[PET-OMAD-S (machine-learned potential)] Ti6InBi in Pm-3: frequency of the lowest Γ-point optical mode (negative values denote imaginary frequencies) = 75.86 cm⁻¹, linear CTE α_avg (300 K) = 11.74 ppm/K, thermodynamic Grüneisen parameter γth at 300 K = 1.692, molar heat capacity at constant pressure and 300 K = 192.64 J/(mol K), S(298.15 K) = 270.16 J/(mol K)
[PBEsol] MgCu2Cd in Fm-3m, #225: frequency of the lowest Γ-point optical mode (negative values denote imaginary frequencies) = 113.3 cm⁻¹, linear CTE α_avg (300 K) = 20.40 ppm/K, thermodynamic Grüneisen parameter γth at 300 K = 2.192, molar heat capacity at constant pressure and 300 K = 99.44 J/(mol K), S(298.15 K) = 151.20 J/(mol K)
[r2SCAN] BeCuGaSe3 in Cm, #8: frequency of the lowest Γ-point optical mode (negative values denote imaginary frequencies) = 69.56 cm⁻¹, linear CTE α_avg (300 K) = 8.560 ppm/K, thermodynamic Grüneisen parameter γth at 300 K = 1.009, molar heat capacity at constant pressure and 300 K = 135.96 J/(mol K), S(298.15 K) = 188.34 J/(mol K)
[PBEsol] SnSiS4 in I-4, #82: frequency of the lowest Γ-point optical mode (negative values denote imaginary frequencies) = 87.75 cm⁻¹, mean electronic dielectric constant ε∞ = 5.887, linear CTE α_avg (300 K) = 13.86 ppm/K, thermodynamic Grüneisen parameter γth at 300 K = 0.502, molar heat capacity at constant pressure and 300 K = 130.14 J/(mol K), S(298.15 K) = 175.50 J/(mol K)
[r2SCAN] InAl2P2N in Imm2: frequency of the lowest Γ-point optical mode (negative values denote imaginary frequencies) = 125.9 cm⁻¹, linear CTE α_avg (300 K) = 4.188 ppm/K, thermodynamic Grüneisen parameter γth at 300 K = 0.723, molar heat capacity at constant pressure and 300 K = 119.46 J/(mol K), S(298.15 K) = 124.56 J/(mol K)
[PBEsol] 4H-SiC in P63mc, #186, at p = 2.5 GPa: frequency of the lowest Γ-point optical mode (negative values denote imaginary frequencies) = 188.5 cm⁻¹, linear CTE α_avg (300 K) = 2.115 ppm/K, basal-plane linear expansion coefficient α⊥ at 300 K = 2.074 ppm/K, CTE ∥ c at 300 K = 2.197 ppm/K, thermodynamic Grüneisen parameter γth at 300 K = 0.674, molar heat capacity at constant pressure and 300 K = 26.94 J/(mol K) [experiment: SiC (4H, P63mc) at ambient pressure: linear thermal expansion coefficient = 4 10⁻⁶/K, linear thermal expansion coefficient = 4.2 10⁻⁶/K (in the basal plane), linear thermal expansion coefficient = 4.68 10⁻⁶/K (along c), heat capacity = 27.6 J/(mol K) (298 K); SiC (phase not stated) at ambient pressure: Grüneisen parameter = 0.76 (high-temperature value, thermal expansion)]
[PBEsol] MgSc2HfO6 in R-3, #148: frequency of the lowest Γ-point optical mode (negative values denote imaginary frequencies) = 134.6 cm⁻¹, mean electronic dielectric constant ε∞ = 4.145, linear CTE α_avg (300 K) = 6.569 ppm/K, thermodynamic Grüneisen parameter γth at 300 K = 0.822, molar heat capacity at constant pressure and 300 K = 191.0 J/(mol K), S(298.15 K) = 169.7 J/(mol K)
[PBEsol] chalcopyrite AgInTe2: frequency of the lowest Γ-point optical mode (negative values denote imaginary frequencies) = 30.62 cm⁻¹, linear CTE α_avg (300 K) = 5.195 ppm/K, thermodynamic Grüneisen parameter γth at 300 K = 0.567, molar heat capacity at constant pressure and 300 K = 97.56 J/(mol K), S(298.15 K) = 189.48 J/(mol K) [experiment: linear thermal expansion coefficient = 4.3 10⁻⁶/K (chalcopyrite, polycrystal)]
[r2SCAN] Ba2CaAl2As4 in C2/m: frequency of the lowest Γ-point optical mode (negative values denote imaginary frequencies) = 53.24 cm⁻¹, linear CTE α_avg (300 K) = 13.60 ppm/K, thermodynamic Grüneisen parameter γth at 300 K = 1.274, molar heat capacity at constant pressure and 300 K = 214.38 J/(mol K), S(298.15 K) = 323.01 J/(mol K)
[r2SCAN] Zr2PtPdSi2 in Pmn21, #31: frequency of the lowest Γ-point optical mode (negative values denote imaginary frequencies) = 85.53 cm⁻¹, linear CTE α_avg (300 K) = 8.028 ppm/K, thermodynamic Grüneisen parameter γth at 300 K = 1.938, molar heat capacity at constant pressure and 300 K = 137.34 J/(mol K), S(298.15 K) = 171.06 J/(mol K)
[PET-OMAD-S (machine-learned potential)] MgSnPAs in I212121, #24: frequency of the lowest Γ-point optical mode (negative values denote imaginary frequencies) = 68.78 cm⁻¹, linear CTE α_avg (300 K) = 4.370 ppm/K, thermodynamic Grüneisen parameter γth at 300 K = 0.478, molar heat capacity at constant pressure and 300 K = 91.36 J/(mol K), S(298.15 K) = 129.28 J/(mol K)
[PBEsol] Ag2CuAl in Pmmm: frequency of the lowest Γ-point optical mode (negative values denote imaginary frequencies) = 80.68 cm⁻¹, linear CTE α_avg (300 K) = 17.23 ppm/K, thermodynamic Grüneisen parameter γth at 300 K = 2.397, molar heat capacity at constant pressure and 300 K = 99.52 J/(mol K), S(298.15 K) = 150.24 J/(mol K)
[r2SCAN] SrPd2As2 in I4/mmm, #139: frequency of the lowest Γ-point optical mode (negative values denote imaginary frequencies) = 31.22 cm⁻¹, linear CTE α_avg (300 K) = 18.58 ppm/K, thermodynamic Grüneisen parameter γth at 300 K = 2.439, molar heat capacity at constant pressure and 300 K = 127.25 J/(mol K), S(298.15 K) = 213.95 J/(mol K) [experiment: heat capacity = 124 J/(mol K) (300 K, relaxation calorimetry)]
[PET-OMAD-S (machine-learned potential)] YSc4InN6 in P-3m1: frequency of the lowest Γ-point optical mode (negative values denote imaginary frequencies) = 84.35 cm⁻¹, linear CTE α_avg (300 K) = 9.570 ppm/K, thermodynamic Grüneisen parameter γth at 300 K = 1.981, molar heat capacity at constant pressure and 300 K = 241.4 J/(mol K), S(298.15 K) = 227.3 J/(mol K)
[PET-OMAD-S (machine-learned potential)] Ca3Sr3As4P2 in P-62m, #189: frequency of the lowest Γ-point optical mode (negative values denote imaginary frequencies) = 72.37 cm⁻¹, linear CTE α_avg (300 K) = 11.02 ppm/K, thermodynamic Grüneisen parameter γth at 300 K = 1.052, molar heat capacity at constant pressure and 300 K = 288.0 J/(mol K), S(298.15 K) = 431.0 J/(mol K)
[PET-OMAD-S (machine-learned potential)] YSc4GaN6 in P-3m1: frequency of the lowest Γ-point optical mode (negative values denote imaginary frequencies) = 81.37 cm⁻¹, linear CTE α_avg (300 K) = 9.172 ppm/K, thermodynamic Grüneisen parameter γth at 300 K = 1.868, molar heat capacity at constant pressure and 300 K = 238.9 J/(mol K), S(298.15 K) = 222.7 J/(mol K)